First-principles data

With GW (G0W0@PBE), we obtain for KSbF$_6$ (#225) a calculated band gap of 10.46 eV.

With HSE12+SOC, we obtain for Ta3NbMo4 (Im-3m) a calculated band gap of 0.00 eV.

Calculations on ScAu$_4$In intermetallic (#216) with DFT-r2SCAN yield a calculated band gap of 0.00 eV.

With PBEsol+D3, we obtain for the (010) SiC surface (#38) (t$_{film}$ = 12.6 Å) a calculated band gap of 0.00 eV. Measurements on bulk SiC (4H, P63mc) find a band gap of 3.23 eV (indirect).

Calculations on β-NaFeO2-type ZnGeN$_2$ with G0W0 with spin-orbit coupling yield a calculated band gap of 3.45 eV. In experiments on it, the band gap is 3.2 eV.

Calculations on Li$_2$SnTeO$_6$ (#34) with DFT-HSE06 yield a calculated band gap of 4.21 eV. Experiment gives it a band gap of 4.0 eV.

With DFT-r2SCAN, we obtain for the hafnium beryllium boride HfBeB (#187) a calculated band gap of 0.00 eV.

Calculations on Ce$_4$S$_3$Cl (#65) with DFT-HSE06 yield a calculated band gap of 0.00 eV.

With DFT-HSE06, we obtain for Y2GeCl8 (C2/m) a calculated band gap of 3.80 eV.

With r2SCAN+U, we obtain for the strontium nickel tantalum oxide Sr$_4$NiTaO$_8$ (#65) a calculated band gap of 0.35 eV.

With DFT-HSE06, we obtain for CaCrP$_2$O$_7$ (#14) a calculated band gap of 3.92 eV.

With DFT-r2SCAN, we obtain for LiCo$_2$Ni$_2$ intermetallic (#139) a calculated band gap of 0.00 eV.

Calculations on the scandium rhodium germanide ScRh$_2$Ge (#63) with DFT-r2SCAN yield a calculated band gap of 0.00 eV.

With N12-SX, we obtain for In3Ga3P2As4 (P3m1) a calculated band gap of 0.93 eV.

Calculations on HgPd$_2$Ag intermetallic (#225) with DFT-HSE06 yield a calculated band gap of 0.00 eV.

Calculations on Nb8Re (I4/mmm) (at 16 GPa) with WC yield a calculated band gap of 0.00 eV.

With r2SCAN+rVV10, we obtain for Y3Te2S (I4/mmm) a calculated band gap of 0.00 eV.

Calculations on perite PbBiO$_2$Cl with DFT-HSE06 yield a calculated band gap of 3.00 eV. In the lab, it shows an optical gap of 2.45 eV (at an unstated temperature, by diffuse reflectance, on a powder).

Calculations on CaYSeS (P4/mmm) (3 + 3 superlattice) with DFT-HSE06 yield a calculated band gap of 0.00 eV.

With DFT-r2SCAN, we obtain for Ti$_5$WCo$_4$ intermetallic (#123) a calculated band gap of 0.00 eV.

With HSE06+D3, we obtain for C$_{14}$H$_4$Se$_{12}$ (#4) a calculated band gap of 1.96 eV.

Calculations on Na$_2$TlSbF$_6$ (#146) with DFT-HSE06 yield a calculated band gap of 5.36 eV.

Calculations on Sn$_5$Se$_5$S (#12) with r2SCAN+rVV10 yield a calculated band gap of 0.00 eV.

Calculations on Ta3MoSi2C2 (P3m1) with DFT-HSE06 yield a calculated band gap of 0.00 eV.